We ran DFT-r2SCAN on Na2PbSnF6 (space group R3) and found that its computed smallest valence-to-conduction band separation at the same k-point is 4.17 eV and its computed band gap including spin-orbit coupling is 3.86 eV.

We ran DFT-HSE06 on high-temperature barium germanate and found that its computed smallest valence-to-conduction band separation at the same k-point is 5.55 eV and its computed band gap including spin-orbit coupling is 5.49 eV.

We ran DFT-HSE06 on C22H13ClN2 (space group P-1) and found that its computed smallest valence-to-conduction band separation at the same k-point is 2.78 eV and its computed band gap including spin-orbit coupling is 2.75 eV.

In the lab, BN (P63mc) shows a density of 3.49 g/cm³ (wurtzite, calculated from X-ray data). In the lab, BN (hexagonal layered, P63/mmc) shows a smallest direct gap of 6.36 eV (film, 300 K, photocurrent excitation spectroscopy). When w-boron nitride (space group P6₃mc) is calculated with HSEsol, the computed smallest valence-to-conduction band separation at the same k-point is 10.00 eV, the D_calc is 3.57 g cm⁻³ and the formation energy with respect to competing phases is -1262 meV per atom.